FeIn(BO3)2 (R-3) / r²SCAN+U / bulk elastic modulus 185 GPa
MgMn3Pd4 (Fmmm) / DFT-r2SCAN / bulk elastic modulus 131 GPa
ScPdAuGa (F-43m) / DFT-r2SCAN / bulk elastic modulus 130 GPa
cubic protactinium monocarbide (Fm-3m) / DFT-r2SCAN / bulk elastic modulus 180 GPa
RbCa(CO3)F (P-62m) / DFT-r2SCAN / bulk elastic modulus 55 GPa
tetragonal AlNi7P2 (I4/mmm) / DFT-r2SCAN / bulk elastic modulus 203 GPa
monoclinic bismuth niobate (C2/c) / DFT-r2SCAN / bulk elastic modulus 138 GPa
orthorhombic MgSeTe4Zn4 (Imm2) / DFT-PBEsol / bulk elastic modulus 49 GPa
tetragonal Ba5Si (P4/mmm) / DFT-r2SCAN / bulk elastic modulus 12 GPa
monoclinic LaO6PbRhTi (Pc) / DFT-r2SCAN / bulk elastic modulus 190 GPa
cubic H6LiRhSc (F-43m) / DFT-r2SCAN / bulk elastic modulus 73 GPa
trigonal N3ScTi2 (P-3m1) / DFT-HSE06 / bulk elastic modulus 276 GPa
tetragonal Hf5Sb9 (P4/n) / DFT-r2SCAN / bulk elastic modulus 92 GPa
Ni2B (C2/m) / DFT-r2SCAN / bulk elastic modulus 235 GPa [experiment: Ni2B (I4/mcm): bulk modulus 236.8 GPa (powder, high-pressure X-ray diffraction)]
tetragonal Cs3I6La (P4_2/m) / r²SCAN+rVV10 / bulk elastic modulus 13 GPa
hexagonal CuMnP (P-62m) / DFT-r2SCAN / bulk elastic modulus 103 GPa